Experimentally, Ca2RuO4 (Pbca) at ambient pressure has a volume of 12.69 Å³/atom (diffraction). We ran MACE-MPA-0 (machine-learned potential) on Ca2RuO4 [Cmce] (at 8 GPa) and found that its mean atomic volume is 12.1 Å³/atom.